Cu1 Rh1 Zr1 in Imm2, orthorhombic; r²SCAN; energy above hull: 67 meV/atom; cohesive energy: 5.53 eV/atom; states at Fermi level: 0.39 per eV per atom; unenhanced Sommerfeld coefficient: 2.76 mJ/(mol K²); density: 9.03 g/cm³
Sb1 Sc5 Se4 in Immm, orthorhombic; r²SCAN; energy above hull: 44 meV/atom; cohesive energy: 4.93 eV/atom; states at Fermi level: 0.57 per eV per atom; unenhanced Sommerfeld coefficient: 13.3 mJ/(mol K²); density: 5.14 g/cm³; formation energy with spin-orbit coupling: -1.654 eV/atom
Ga1 Pd2 Y1 in Pnma, orthorhombic; r²SCAN; energy above hull: 0.0 meV/atom; cohesive energy: 4.71 eV/atom; states at Fermi level: 0.57 per eV per atom; unenhanced Sommerfeld coefficient: 5.36 mJ/(mol K²); density: 8.47 g/cm³
Ag1 La4 Rh1 in C2/c, monoclinic; r²SCAN; energy above hull: 57 meV/atom; cohesive energy: 4.36 eV/atom; states at Fermi level: 0.95 per eV per atom; unenhanced Sommerfeld coefficient: 13.50 mJ/(mol K²); density: 7.07 g/cm³
Ga1 Ti3 in Pm3̄n, cubic; r²SCAN; energy above hull: 12 meV/atom; states at Fermi level: 1.15 per eV per atom; unenhanced Sommerfeld coefficient: 10.80 mJ/(mol K²); density: 5.46 g/cm³
Al5 Mg2 Ti1 in I4/mmm, tetragonal; r²SCAN; energy above hull: 58 meV/atom; cohesive energy: 3.43 eV/atom; states at Fermi level: 0.37 per eV per atom; unenhanced Sommerfeld coefficient: 7.04 mJ/(mol K²); density: 2.83 g/cm³
Co3 Fe2 Ga1 in P3̄m1, trigonal; r²SCAN; energy above hull: 0.0 meV/atom; cohesive energy: 4.64 eV/atom; states at Fermi level: 0.19 per eV per atom; unenhanced Sommerfeld coefficient: 2.76 mJ/(mol K²); density: 8.68 g/cm³
LaNiCuSn2 in P4/nmm; r²SCAN; energy above hull: 44 meV/atom; cohesive energy: 4.32 eV/atom; states at Fermi level: 0.48 per eV per atom; unenhanced Sommerfeld coefficient: 5.70 mJ/(mol K²); density: 7.89 g/cm³; formation energy with spin-orbit coupling: -0.519 eV/atom
Ta3 V1 W2 in P4/mmm, tetragonal; r²SCAN; energy above hull: 52 meV/atom; cohesive energy: 7.48 eV/atom; states at Fermi level: 0.92 per eV per atom; unenhanced Sommerfeld coefficient: 12.96 mJ/(mol K²); density: 15.96 g/cm³; formation energy with spin-orbit coupling: -0.067 eV/atom
Co2 Ir1 Ta1 in I4̄m2, tetragonal; r²SCAN; energy above hull: 53 meV/atom; cohesive energy: 6.41 eV/atom; states at Fermi level: 0.77 per eV per atom; unenhanced Sommerfeld coefficient: 7.28 mJ/(mol K²); density: 15.32 g/cm³; formation energy with spin-orbit coupling: -0.281 eV/atom
Ge3 La3 Zn2 in Cmcm, orthorhombic; r²SCAN; energy above hull: 74 meV/atom; cohesive energy: 4.06 eV/atom; states at Fermi level: 0.22 per eV per atom; unenhanced Sommerfeld coefficient: 4.24 mJ/(mol K²); density: 6.70 g/cm³
ScMg5 in C2/m; r²SCAN; energy above hull: 23 meV/atom; cohesive energy: 2.10 eV/atom; states at Fermi level: 0.52 per eV per atom; unenhanced Sommerfeld coefficient: 7.44 mJ/(mol K²); density: 2.02 g/cm³
Cu1 Mg1 Sr2 Zn2 in Ibam, orthorhombic; r²SCAN; energy above hull: 62 meV/atom; cohesive energy: 2.14 eV/atom; states at Fermi level: 0.53 per eV per atom; unenhanced Sommerfeld coefficient: 7.50 mJ/(mol K²); density: 4.16 g/cm³
Sc2FePtC in P4/mmm; r²SCAN; energy above hull: 55 meV/atom; cohesive energy: 5.92 eV/atom; states at Fermi level: 0.60 per eV per atom; unenhanced Sommerfeld coefficient: 7.05 mJ/(mol K²); density: 7.80 g/cm³; formation energy with spin-orbit coupling: -0.703 eV/atom
O4 Rh1 Sr2 in I4₁/acd, tetragonal; r²SCAN; energy above hull: 0.0 meV/atom; cohesive energy: 5.13 eV/atom; states at Fermi level: 0.37 per eV per atom; unenhanced Sommerfeld coefficient: 6.09 mJ/(mol K²); density: 5.93 g/cm³ [measured: Sommerfeld coefficient = 17.71 mJ/(mol K²) (from 1.5 to 7 K, from the heat capacity, on a single crystal)]
Ca2 La1 Sr1 Te4 in P2/m, monoclinic; r²SCAN+rVV10; energy above hull: 37 meV/atom; cohesive energy: 4.47 eV/atom; states at Fermi level: 0.30 per eV per atom; unenhanced Sommerfeld coefficient: 5.68 mJ/(mol K²); density: 5.08 g/cm³; formation energy with spin-orbit coupling: -1.889 eV/atom
Co1 Mn4 V3 in P4/mmm, tetragonal; r²SCAN; energy above hull: 22 meV/atom; cohesive energy: 4.16 eV/atom; states at Fermi level: 0.51 per eV per atom; unenhanced Sommerfeld coefficient: 9.60 mJ/(mol K²); density: 7.04 g/cm³
F5 Hg1 Tc1 in C2/c, monoclinic; r²SCAN; energy above hull: 98 meV/atom; cohesive energy: 3.57 eV/atom; states at Fermi level: 0.14 per eV per atom; unenhanced Sommerfeld coefficient: 2.31 mJ/(mol K²); density: 6.09 g/cm³; formation energy with spin-orbit coupling: -1.974 eV/atom
Mo1 Nb2 in I4/mmm, tetragonal; r²SCAN; energy above hull: 0.0 meV/atom; cohesive energy: 6.26 eV/atom; states at Fermi level: 0.85 per eV per atom; unenhanced Sommerfeld coefficient: 6.00 mJ/(mol K²); density: 9.11 g/cm³
Co1 Ni1 in Pmmn, orthorhombic; r²SCAN; energy above hull: 13 meV/atom; cohesive energy: 4.70 eV/atom; states at Fermi level: 0.63 per eV per atom; unenhanced Sommerfeld coefficient: 2.96 mJ/(mol K²); density: 9.22 g/cm³
Hf2TiPd in P4/mmm; r²SCAN; energy above hull: 41 meV/atom; cohesive energy: 5.72 eV/atom; states at Fermi level: 0.74 per eV per atom; unenhanced Sommerfeld coefficient: 6.96 mJ/(mol K²); density: 11.26 g/cm³; formation energy with spin-orbit coupling: -0.351 eV/atom
Au1 Ni1 Zn6 in P4/mmm, tetragonal; r²SCAN; energy above hull: 49 meV/atom; cohesive energy: 2.26 eV/atom; states at Fermi level: 0.24 per eV per atom; unenhanced Sommerfeld coefficient: 4.64 mJ/(mol K²); density: 9.82 g/cm³; formation energy with spin-orbit coupling: -0.150 eV/atom
Cu5 Ga3 in Cmmm, orthorhombic; r²SCAN; energy above hull: 57 meV/atom; cohesive energy: 3.56 eV/atom; states at Fermi level: 0.27 per eV per atom; unenhanced Sommerfeld coefficient: 5.04 mJ/(mol K²); density: 8.64 g/cm³
Pt4 Y3 Zn2 in C2/m, monoclinic; r²SCAN; energy above hull: 47 meV/atom; cohesive energy: 5.30 eV/atom; states at Fermi level: 0.53 per eV per atom; unenhanced Sommerfeld coefficient: 11.34 mJ/(mol K²); density: 10.92 g/cm³; formation energy with spin-orbit coupling: -1.039 eV/atom
Heusler Co₂NbAl in Fm3̄m, cubic; r²SCAN; energy above hull: 0.0 meV/atom; cohesive energy: 5.33 eV/atom; states at Fermi level: 0.20 per eV per atom; unenhanced Sommerfeld coefficient: 1.92 mJ/(mol K²); density: 7.55 g/cm³
Al1 B4 Y1 in Pbam, orthorhombic; r²SCAN; energy above hull: 13 meV/atom; cohesive energy: 5.95 eV/atom; states at Fermi level: 0.12 per eV per atom; unenhanced Sommerfeld coefficient: 1.68 mJ/(mol K²); density: 4.32 g/cm³
FeGaAl in I4mm; r²SCAN; energy above hull: 68 meV/atom; cohesive energy: 3.82 eV/atom; states at Fermi level: 0.03 per eV per atom; unenhanced Sommerfeld coefficient: 0.24 mJ/(mol K²); density: 6.53 g/cm³
Ca1 La1 Pd1 Rh1 in Amm2, orthorhombic; r²SCAN; energy above hull: 36 meV/atom; cohesive energy: 4.59 eV/atom; states at Fermi level: 0.17 per eV per atom; unenhanced Sommerfeld coefficient: 1.64 mJ/(mol K²); density: 6.88 g/cm³
Pt1 W1 Zr2 in P4/mmm, tetragonal; r²SCAN; energy above hull: 149 meV/atom; cohesive energy: 6.77 eV/atom; states at Fermi level: 0.61 per eV per atom; unenhanced Sommerfeld coefficient: 5.72 mJ/(mol K²); density: 12.56 g/cm³; formation energy with spin-orbit coupling: -0.490 eV/atom
C6 Cr22 Mo1 in Fm3̄m, cubic; r²SCAN; energy above hull: 128 meV/atom; cohesive energy: 4.30 eV/atom; states at Fermi level: 0.60 per eV per atom; unenhanced Sommerfeld coefficient: 41.5 mJ/(mol K²); density: 7.08 g/cm³
La4 P2 Te1 in R3̄m, rhombohedral; r²SCAN+rVV10; energy above hull: 53 meV/atom; cohesive energy: 5.36 eV/atom; states at Fermi level: 0.46 per eV per atom; unenhanced Sommerfeld coefficient: 7.63 mJ/(mol K²); density: 5.54 g/cm³; formation energy with spin-orbit coupling: -1.576 eV/atom
Pd2 Sn1 Ti1 in I4/mmm, tetragonal; r²SCAN; energy above hull: 17 meV/atom; cohesive energy: 4.65 eV/atom; states at Fermi level: 0.48 per eV per atom; unenhanced Sommerfeld coefficient: 4.56 mJ/(mol K²); density: 9.55 g/cm³; formation energy with spin-orbit coupling: -0.611 eV/atom